Computed values

Pt2Si (space group I4/mmm) / HISS / min. optical phonon freq. at Γ (imag. as negative): 146.9 cm⁻¹
Cu3 Ga2 Y1 (space group Cmmm) / PET-MAD-S 1.6 (machine-learned potential) / min. optical phonon freq. at Γ (imag. as negative): 73.69 cm⁻¹
D022 MoNi₃ / DFT (PBEsol) / min. optical phonon freq. at Γ (imag. as negative): 197.5 cm⁻¹ / ρ_ph(300 K) in the ab plane: 13.98 uOhm cm / 300 K lattice-scattering resistivity along c: 56.76 uOhm cm / electron-phonon coupling parameter: 0.367 / 300 K electron mean free path: 5.244 nm
Cd3Se2Te (space group P3m1), +1.5% biaxial strain in the (0001) plane / bond-order (force field) / min. optical phonon freq. at Γ (imag. as negative): 27.67 cm⁻¹
Mo6 Ta1 (space group R3̄m), biaxial ε_∥ = +2%, (0001) plane / DFT (r2SCAN) / min. optical phonon freq. at Γ (imag. as negative): 156.4 cm⁻¹
F2 H4 P2 Sn1 (space group C2/m), biaxial ε_∥ = -3%, (001) plane / HSE06+D3(BJ) / min. optical phonon freq. at Γ (imag. as negative): 66.70 cm⁻¹
Ga3 Ir2 Ti3 (space group P6̄2m) / PET-OMAD-S (machine-learned potential) / min. optical phonon freq. at Γ (imag. as negative): 98.13 cm⁻¹
hexagonal ZnTe (space group P6₃mc), biaxial ε_∥ = +1%, (112̄0) plane / bond-order (force field) / min. optical phonon freq. at Γ (imag. as negative): 56.37 cm⁻¹
pyrochlore Cd₂Ta₂O₇ / DFT (r2SCAN) / min. optical phonon freq. at Γ (imag. as negative): 41.97 cm⁻¹ / relative permittivity ε_r (electronic contribution, averaged over directions): 5.152 / isotropically averaged refractive index n(λ → ∞): 2.270 / birefringence Δn (n_e − n_o): 0.000
NbTi2 (space group Fd-3m) / SevenNet-l3i5 (machine-learned potential) / min. optical phonon freq. at Γ (imag. as negative): -30.24 cm⁻¹
cubic Ni₄N, +2.4% biaxial (001) strain at constant perpendicular cell length / DFT (PBEsol) / min. optical phonon freq. at Γ (imag. as negative): 117.6 cm⁻¹
ZrSe2 (space group R-3m) / vdW-DF3-opt1 / min. optical phonon freq. at Γ (imag. as negative): 105.6 cm⁻¹
B2 Ga2 P3 Sb1 (space group R3m) / MACE-MPA-0 (machine-learned potential) / min. optical phonon freq. at Γ (imag. as negative): 67.81 cm⁻¹
Pb4 Se3 Te1 (space group R3̄m) / PET-MAD-S 1.6 (machine-learned potential) / min. optical phonon freq. at Γ (imag. as negative): 31.37 cm⁻¹
GdAsO4 (space group I41/amd), +2.25% shear strain between [110] and [001] / PBE0 / min. optical phonon freq. at Γ (imag. as negative): 99.31 cm⁻¹
Al1 Ni6 Zr1 (space group P4/mmm), biaxial ε_∥ = +1.5%, (110) plane / MACE-MPA-0 (machine-learned potential) / min. optical phonon freq. at Γ (imag. as negative): 121.8 cm⁻¹
CdZn3S3Te (space group Cm), +3% uniaxial strain along [100] / PET-OMAD-S (machine-learned potential) / min. optical phonon freq. at Γ (imag. as negative): 35.65 cm⁻¹
Ag1 Cl4 Cu3 (space group I4̄2m), biaxial ε_∥ = -1.6%, (001) plane / hybrid DFT (HSE06) / min. optical phonon freq. at Γ (imag. as negative): 34.17 cm⁻¹
CaZr2Ir2 (space group I4/mmm), -1.5% biaxial strain in the (001) plane / hybrid DFT (HSE06) / min. optical phonon freq. at Γ (imag. as negative): 103.2 cm⁻¹
As3 B4 In2 Sb3 (space group P3m1) / DFT (r2SCAN) / min. optical phonon freq. at Γ (imag. as negative): 31.08 cm⁻¹
Ac1 Cs1 Se2 (space group P6₃/mmc), biaxial ε_∥ = +1.6%, (112̄0) plane / DFT (PBEsol) / min. optical phonon freq. at Γ (imag. as negative): 23.78 cm⁻¹ / relative permittivity ε_r (electronic contribution, averaged over directions): 5.055 / isotropically averaged refractive index n(λ → ∞): 2.248
Ag3 P1 S4 (space group P4̄3m), +1.5% biaxial (111) strain at constant perpendicular cell length / PET-MAD-S 1.6 (machine-learned potential) / min. optical phonon freq. at Γ (imag. as negative): 28.74 cm⁻¹
rutile SnO2 (space group P42/mnm), +1.2% biaxial strain in the (110) plane / DFT (PBEsol) / min. optical phonon freq. at Γ (imag. as negative): 116.2 cm⁻¹ / κ_l,avg (300 K): 33.16 W/m·K / κ_L perpendicular to c at 300 K: 28.23 W/m·K / phonon thermal conductivity along the c-axis at 300 K: 43.03 W/m·K / directionally averaged lattice thermal conductivity at 300 K without isotope scattering: 34.71 W/m·K; vs lab value: unstrained SnO2 (P42/mnm): thermal conductivity 0.29 W/(cm K), or 29 W/(m K), thermal conductivity 98 W/(m K) (along c, 300 K); unstrained SnO2 (rutile, P42/mnm): thermal conductivity 55 W/(m K) (in the basal plane)
As1 Ta1 (space group I4₁md), +4.5% [001]/[110] shear strain / DFT (PBEsol) / min. optical phonon freq. at Γ (imag. as negative): 125.6 cm⁻¹